CsAgCdTe2 [I-4m2]
functional: mTASK
calculated VBM–CBM gap: 2.2 eV

hexagonal lithium phosphide [P63/mmc]
functional: GW (G0W0@r2SCAN)
calculated VBM–CBM gap: 1.8 eV

CaLaPd5Sb2 [P4/mmm]
functional: r²SCAN
calculated VBM–CBM gap: 0.0 eV

monoclinic SnNb5Se8 [C2/m]
functional: r²SCAN
calculated VBM–CBM gap: 0.0 eV

orthorhombic SbInO3 [Pnma], sheared by +3.6% between the [010] and [001] axes
functional: HSE06
calculated VBM–CBM gap: 2.9 eV

PbCdSe2 [P3m1]
functional: B1WC
calculated VBM–CBM gap: 1.5 eV

rhombohedral Pd8AuSn6 [R-3]
functional: HSE06
calculated VBM–CBM gap: 0.0 eV

rhombohedral NaSr3TaO6 [R-3c]
functional: GW (G0W0@r2SCAN)
calculated VBM–CBM gap: 6.2 eV

HfZrV2Sn2 [Cmcm]
functional: PBEsol
calculated VBM–CBM gap: 0.0 eV

monoclinic RbNa2TlI4 [P2/m]
functional: HSE06
calculated VBM–CBM gap: 3.9 eV

C9H11N3O2S [P-1]
functional: HSE06
calculated VBM–CBM gap: 3.3 eV

chalcopyrite magnesium germanium arsenide
functional: DD-r2SCANH with spin-orbit coupling
calculated VBM–CBM gap: 1.7 eV

Al4SiC4 [P63mc], at 1.5 GPa
functional: HSE06
calculated VBM–CBM gap: 2.0 eV
measured: Al4SiC4 (hexagonal wurtzite-type Al4SiC4, P63mc) at ambient pressure: band gap = 2.5 eV (phase modulated spectroscopic ellipsometry)

ε-tricopper antimonide
functional: HSE06
calculated VBM–CBM gap: 0.0 eV

SrAu2SiSe4 [I222], (100) surface, 6.6 Å film
functional: HISS
calculated VBM–CBM gap: 3.6 eV

Zn2SnSiAs4 [I-4]
functional: SCAN0
calculated VBM–CBM gap: 2.3 eV